DFT results

IrSrN in #123 by rev-vdW-DF2 -> E_form -0.70 eV/atom
AgCsS in #63 by r2SCAN+rVV10 -> E_form -0.81 eV/atom
Os₂EuSi₂ in #139 by r2SCAN -> largest atomic magnetic moment 6.69 μ_B, magnetisation μ_0M 0.94 T, magnitude of the spin polarisation P at the Fermi energy 39 %, energy by which FM order is favored over the best competing order 24 meV per magnetic atom
SnBrF in #62 by r2SCAN+rVV10 -> E_form -1.62 eV/atom
AlB₃N₄ in #215, +2.25% [110]/[001] shear strain by PBEsol -> G_VRH 243.4 GPa, VRH Young's modulus 580.7 GPa, strain energy per atom 3.255 meV/atom, tangential stress 6.652 GPa, ν_VRH 0.193
rock-salt NaH by PBE -> theoretical energy gap 3.77 eV
Al₂Mn₂O₇ in #12 by r2SCAN+U (remark: the magnetic order is undecided) -> net magnetization 0.55 Bohr magnetons per atom
ZrNBr in R-3m by r2SCAN+rVV10 -> ρ 5.47 g cm⁻³, ΔE vs. competing phases -189 meV/atom, cohesive energy of the solid 6.03 eV/atom
TaK₂SbO₆ in #225, pH: 7 by a Pourbaix diagram (r2SCAN, with tabulated energies of ions and oxides) -> energy above the Pourbaix hull at pH = 7 and E = 1.23 V 0.11 eV/atom, mole fraction of constituent elements other than O and H leached or evolved as gas at 1.23 V, pH 7 70 %, volume of oxygen-bearing solid decomposition products relative to the original volume at 1.23 V and pH 7 0.4
Ga₂SrS₄ in #82 by r2SCAN+rVV10 -> E_form -1.32 eV/atom
normal spinel Al₂MgO₄ by PBEsol -> cell volume per atom 9.5 Å³ per atom; vs experiment: volume 9.87 Å³/atom (diffraction)
hcp Au in #194 by LDA -> lowest ω_opt(Γ) (< 0 if imaginary) 47.42 1/cm
TaBiBa₂O₆ in #148 by HSE06 -> theoretical minimum direct energy gap 3.64 eV; vs experiment: TaBiBa2O6 (R-3): band gap 3.2 eV (film, 40 nm, optical absorption)
Ga₂RuMnLa₂ in #115 by r2SCAN -> net magnetization 0.00 Bohr magnetons per atom
Fe2O3 in C2 by r2SCAN+U -> theoretical energy gap 1.89 eV; vs experiment: Fe2O3 (hematite, R-3c): band gap 2.2 eV
Ru₂AlTi in #123 by r2SCAN -> cell volume per atom 13.8 Å³ per atom
Nb₂MgSi₂ in #127 by PBEsol -> net magnetization 0.00 Bohr magnetons per atom
CaBaAs in #139 by PBEsol -> cell volume per atom 31.1 Å³ per atom
Ga₂Si₂O₇ in #12 by HSE06 -> cell volume per atom 10.4 Å³ per atom
PbBaS₂ in #166 by r2SCAN+rVV10 -> effective hole mass m_h* along the direction of largest mass 0.78 m0, splitting between the top two valence bands at the VBM 0.78 eV, smallest vertical gap to the next band up among states near the conduction band edge 1.26 eV, minimum energy spacing between the highest and second-highest valence bands near the band edge 0.67 eV, energy of the lowest opposite-spin conduction state above the conduction band minimum 0.00 eV, splitting between the spin-up and spin-down valence band maxima 0.00 eV
zinc-blende InP, pressurized to 3 GPa by PBEsol -> mean κ_lat (T = 300 K) 58.16 W/m·K, κ_l,avg (300 K, no isotope scattering) 58.88 W/m·K; vs experiment: InP (cubic, F-43m) at ambient pressure: thermal conductivity 68 W/(m K) (300 K)
CsP₂ON₃ in #74 by r2SCAN+rVV10 -> ρ 4.20 g cm⁻³, cohesive energy of the solid 4.70 eV/atom
antifluorite Li₂Se, pressurized to 6 GPa by HSE06@PBE -> theoretical energy gap 3.66 eV
Y2SbP in P4/mmm by PET-OMAD-S (machine-learned potential) -> cell volume per atom 25.5 Å³ per atom